Simulation summary

r²SCAN predicts that spinel mercury indium sulfide has a CBM effective mass of 0.10 m0.

GGA-PBEsol gives SnHf$_{2}$N MAX phase an electrical resistivity at 300 K of 15.2 uOhm cm.

r2SCAN+rVV10 gives B9O13Cl [C2] an average volume per atom of 10.1 Å^3/atom.

r2SCAN+rVV10 predicts that orthorhombic SnCs$_{2}$I$_{4}$ [Cmce] has a ρ$_{calc}$ of 4.17 g/cm3, a decomposition energy (negative if stable) of 31 meV per atom and a cohesive energy E$_{c}$ of 2.80 eV per atom.

HSE predicts that orthorhombic SrI$_{2}$ (strontium iodide) [Pnma] has a calculated smallest direct gap of 4.77 eV.

When unstrained CuAlO2 (delafossite 3R, R-3m) is measured, the highest zone-centre phonon is 773 cm⁻¹ (powder, 300 K, Raman spectroscopy). PBEsol+D3(BJ) gives 2H-CuAlO2 [P63/mmc] (+1.2% biaxial strain in the (0001) plane) (remark: without LO-TO splitting) a top zone-centre optical mode of 838 cm-1.

r²SCAN predicts that Lu2CoIn [Fm-3m] (no spin) has a ρ$_{calc}$ of 10.42 g/cm3, a cohesive energy E$_{c}$ of 4.11 eV per atom and a DOS at E$_{F}$ of 0.70 per eV per atom.

PET-OMat-S (machine-learned potential) gives B2 IrAl [Pm-3m] (-1.5% biaxial strain in the (001) plane) a lowest optical-branch frequency at the BZ center (negative for an imaginary mode) of 283.1 cm-1.

In the lab, GaAs (F-43m) at ambient pressure shows a hole mobility of 400 cm²/(V s) (low field). In the lab, GaAs (ZnS type, F-43m) at ambient pressure shows an electron mobility of 8500 cm²/(V s). PBEsol on HSE06 bands+SOC predicts that GaAs (gallium arsenide) (P = 1.5 GPa) has a directionally averaged electron mobility at 300 K of 8285 cm²/Vs and a directionally averaged hole mobility at 300 K of 430.6 cm²/Vs.

HSE06@PBE predicts that tetragonal HfAl$_{2}$SrO$_{6}$ [P4/mmm] (P = 5 GPa) has a calculated E$_{g}$^dir of 4.691 eV.

Measurements on MgGeO3 (phase not stated) find a formation enthalpy of -1208.3 kJ/mol (298 K). r²SCAN predicts that MgGeO3 [R-3c] has a formation energy from the elements of -2.18 eV per atom.

PBE+D3(BJ) gives trigonal Pd$_{2}$SnTe$_{4}$Se$_{2}$ [P3m1] (in the TiPd$_{2}$Te$_{4}$Se$_{2}$ lattice) a density of states N(E) averaged over approximately E$_{F}$ ± 0.2 eV of 0.447 states/eV per atom.

PBE+D4 predicts that Ca3NSb [Pm-3m] (-1% biaxial strain in the (111) plane) has a strain energy of 2.085 meV per atom and a half-trace of the in-plane stress tensor (compression negative) of -1.497 GPa.

Experimentally, C (diamond, Fd-3m) at ambient pressure has a smallest direct gap of 7.5 eV (approximate). rev-vdW-DF2 gives C [R-3m] (at 4 GPa) (remark: doubtful: the gap is so narrow that the bands may be crossed or inverted) a calculated E$_{g}$^dir of 0.376 eV.

GGA-PBE predicts that hexagonal Au$_{3}$La$_{2}$CsSi$_{3}$ [P$\bar{6}$m2] has an average volume per atom of 26.4 Å^3/atom.

In experiments on ZnSe (F-43m), the band gap is 2.7 eV (p-type). r²SCAN predicts that ZnSe (zinc selenide) (+2% [111] uniaxial strain, lateral dimensions fixed) has a calculated energy gap of 1.74 eV.

GGA-PBE predicts that rock-salt CaS [Fm-3m] (+0.75% biaxial strain in the (001) plane) (remark: doubtful) has a CBM effective mass of 0.43 m0.

GGA-PBEsol predicts that cubic In$_{2}$Cd [Fm$\bar{3}$m] has a lowest optical-branch frequency at the BZ center (negative for an imaginary mode) of 89.11 cm-1.

DD-RSH-CAM with spin-orbit coupling gives BaGaSiH [P-3m1] a calculated DD-RSH-CAM E$_{g}$(min. direct) − E$_{g}$(fundamental) of 0.00 eV.

Experiment gives BiCl3 (Pna21) a volume of 27.58 Å³/atom (diffraction). r2SCAN+D4 predicts that BiCl3 [Immm] has an average volume per atom of 30.2 Å^3/atom.

r²SCAN gives Ba2RuO3(BO3) [P-421m] a calculated smallest direct gap of 0.37 eV.

r2SCAN+rVV10 gives tetragonal Sr$_{4}$H$_{4}$I$_{3}$Br [P4mm] a pressure coefficient of the mean refractive index of 40.86 10⁻³ per GPa and a largest stress-optical coefficient of 24.55 per TPa.

GGA-PBEsol gives rhombohedral BAlN$_{2}$ [R$\bar{3}$m] (remark: doubtful: the cell is unstable against strain in DFT) an elastic modulus C$_{11}$ of 541.9 GPa, an elastic modulus C$_{12}$ of 333.4 GPa, an elastic modulus C$_{13}$ of 54.54 GPa, an elastic modulus C$_{33}$ of 847.2 GPa and an elastic modulus C$_{44}$ of 113.1 GPa.

r2SCAN+rVV10 predicts that C15 Rh$_{2}$Lu [Fd$\bar{3}$m] has a magnetic moment of 0.00 μ_B/atom.